{"compound": "elpasolite Cs2NaYBr6", "space_group": "Fm-3m", "method": "r2SCAN+rVV10", "K_0 [GPa]": 21}
{"compound": "La2MoO6", "space_group": "Ccce", "observed": "La2MoO6 (I-42m): band gap 3.65 eV (powder, absorption edge from reflection spectrum)", "method": "r2SCANh", "theoretical direct gap E_g,dir [eV]": 3.838}
{"compound": "Na2YSbSe4", "space_group": "P2/m", "method": "r2SCAN+rVV10", "electron effective mass m* [m_e]": 0.30}
{"compound": "Al0.8125Ga0.1875N/AlN on In0.0625Al0.9375N(10−10)", "method": "HSE06 with spin–orbit coupling", "conduction band offset ΔE_c (positive if lower in Al0.8125Ga0.1875N) [eV]": 0.314, "theoretical E_g(Al0.8125Ga0.1875N) [eV]": 5.063, "theoretical E_g(AlN) [eV]": 5.550}
{"compound": "Be₂GeSiP₄", "space_group": "I-4", "system": "samarium incorporated on the germanium sublattice, in the growth that favours it most", "method": "r2SCAN with HSE06 band edges", "formation energy (charge 0, Fermi level at VBM) [eV]": 3.92, "formation energy (charge -1, Fermi level at VBM) [eV]": 4.16}
{"compound": "Cd2MgS2Te", "space_group": "I-4m2", "method": "SevenNet-l3i5 (machine-learned potential)", "C44 [GPa]": 20.20, "ν_VRH": 0.351, "longitudinal wave velocity of the polycrystalline aggregate [km s⁻¹]": 3.902, "polycrystalline shear wave velocity [km s⁻¹]": 1.870, "θ_D from elastic constants [K]": 205.7}
{"compound": "La5O4F7", "space_group": "C2", "method": "DFT (r2SCAN)", "density-of-states mass of conduction electrons [m_e]": 5.6, "N_C (300 K) [cm^-3]": 3.3e+20, "energy difference between the first and second conduction bands [eV]": 0.05, "m_h* [m_e]": 4.0, "hole density-of-states effective mass [m_e]": 4.9, "N_v at 300 K [cm^-3]": 2.7e+20}
{"compound": "Sr3Al2P4", "space_group": "C2/c", "system": "(101) surface", "method": "r2SCAN+rVV10", "surface ionisation energy [eV]": 3.90}
{"compound": "VFeNiPt", "space_group": "I-4m2", "method": "DFT (r2SCAN)", "bare intraband plasma frequency ħω_p [eV]": 4.00, "minimum Drude plasma frequency over polarization directions [eV]": 3.74, "lowest plasmon energy ħω_pl [eV]": 11.65, "solar absorptance of an opaque sample [%]": 38, "daylight transmittance of a 10 nm film [%]": 12, "width of the hyperbolic frequency range [eV]": 0.00}
{"compound": "MgSO3·6H2O", "space_group": "R3", "method": "r2SCAN+rVV10", "stiffness coefficient c11 [GPa]": 72.3, "stiffness coefficient c12 [GPa]": 40.8, "stiffness coefficient c13 [GPa]": 28.2, "stiffness coefficient c33 [GPa]": 32.1, "stiffness coefficient c44 [GPa]": 10.3, "stiffness coefficient c14 [GPa]": -1.2}
{"compound": "Pr2SbO5F", "space_group": "P21/c", "system": "121Sb Mössbauer spectrum", "method": "DFT (r2SCAN)", "Sb isomer shift δ (vs. InSb) [mm/s]": 7.96, "quadrupolar coupling constant at the Sb nucleus [mm/s]": -2.99, "electric field gradient V_zz at Sb [×10²¹ V/m²]": 6.81, "η_Q(Sb)": 0.12}
{"compound": "ZnInAlF6", "space_group": "Imma", "system": "negative charge carriers (e⁻)", "method": "r2SCAN with spin–orbit coupling", "(PF/τ)_max (300 K) [×10¹⁰ W/(m K² s)]": 10, "(PF/τ)_max (600 K) [×10¹⁰ W/(m K² s)]": 22, "(PF/τ)_max (900 K) [×10¹⁰ W/(m K² s)]": 25}